C₃TiZr₂ in P-3m1, #164 was studied in GGA-PBEsol, where its average DOS within approximately ±0.2 eV of the Fermi level equals 0.152 states/eV per atom, its direction-averaged Drude plasma frequency equals 3.287 eV, its bare in-plane plasma frequency ωp,ab equals 3.244 eV, its ħω_p,c equals 3.369 eV, its ρ × λ (directional average) equals 29.17 10⁻¹⁶ Ω m² and its basal-plane resistivity scaling figure of merit (ρ0λ) equals 30.34 10⁻¹⁶ Ω m².
Within r²SCAN, Er2Ni2I in R-3m is found to have a formation energy per atom of -0.73 eV/atom.
Cr₂O₆Sb in P4₂/mnm, #136 was studied in r²SCAN+U, where its largest atomic magnetic moment equals 2.16 Bohr magnetons, its μ_0M_s equals 0.63 T, its absolute value of the spin polarization at EF equals 100 % and its energy of the lowest non-ferromagnetic order relative to the ferromagnetic state equals 25.4 meV per magnetic atom.
In the lab, SrB6 (Pm-3m) shows a formation enthalpy of -50.4 kcal/mol (298 K). SrB6 in Pm-3m was studied in r²SCAN+rVV10 (remark: doubtful: it includes the strain energy of another functional's geometry), where its formation energy per atom equals -0.53 eV/atom.
Within GGA-PBEsol, A15 SnV₃ in Pm-3n, #223 is found to have a lowest optical phonon frequency at Γ (imaginary shown as negative) of 92.23 cm⁻¹.
Within r²SCAN+U+rVV10, ScCrF5 in C2/c (remark: the magnetic order is undecided) is found to have a net spin moment of 0.57 μB/atom.
Al₂GaN₄Y in Pm, #6 (using the InGaAl₂N₄ cell parameters) was studied in r²SCAN, where its lowest optical phonon frequency at Γ (imaginary shown as negative) equals 121.5 cm⁻¹, its average ε∞ equals 5.269 and its long-wavelength index of refraction (isotropic average) equals 2.296.
When unstrained FLi (Fm-3m) is measured, the volume is 8.17 Å³/atom (diffraction). Within GGA-PBEsol, FLi (+1% (111) biaxial strain) is found to have a mean atomic volume of 8.1 Å³/atom.
Ge₂KLuZn₂ in P-3m1, #164 was studied in r²SCAN, where its root mean square Fermi velocity equals 4.62 10⁵ m/s and its intermediate plasma frequency ωp normalized to the smallest ωp equals 4.8.
Within r²SCAN+rVV10, Ba₂BrN in P-3m1, #164 is found to have an orientation-averaged dn/dp of 14.95 10⁻³ per GPa, a largest stress-optical coefficient of 88.1 per TPa, a highest AO figure of merit for longitudinal acoustic waves of 30.54 10⁻¹⁵ s³/kg and a highest value of the Brillouin figure n⁷p²/(ρv) of 508 10⁻⁹ m² s/kg.
F₆Li₃Lu in R3, #146 was studied in r²SCAN+rVV10, where its mean atomic volume equals 10.5 Å³/atom.
MnPdSn in F-43m, #216 was studied in r²SCAN, where its theoretical density equals 7.80 g cm⁻³, its crystal binding energy relative to isolated atoms equals 3.89 eV/atom and its density of states at the Fermi level equals 0.571 per eV per atom.
CoSe₂Zn in I-42d, #122 (transition: Néel) was studied in PBE+U linear response, mean field, where its molecular-field Néel point from a linear-response calculation equals 253 K.
Hg₂Y in P6/mmm, #191 was studied in GGA-PBEsol, where its average DOS within approximately ±0.2 eV of the Fermi level equals 0.583 states/eV per atom, its ⟨vF⟩ equals 6.258 10⁵ m/s, its G_Hill equals 35.39 GPa, its Hill Young's modulus EH equals 92.01 GPa, its C11 equals 156.7 GPa and its C12 equals 71.07 GPa.
Within PET-OMAD-S (machine-learned potential), Nb₂O₆Pb in P-31m, #162 is found to have a lowest optical phonon frequency at Γ (imaginary shown as negative) of -74.48 cm⁻¹.
Within PBEsol+U+V, Li₂O₇Os₂Sr in I4/mmm, #139 (element: Os) is found to have a mean linear-response U of 4.63 eV, an average metal–ligand intersite Hubbard V from linear response of 1.33 eV and a d-orbital contribution to the valence band maximum from PBEsol+U+V of 31 %.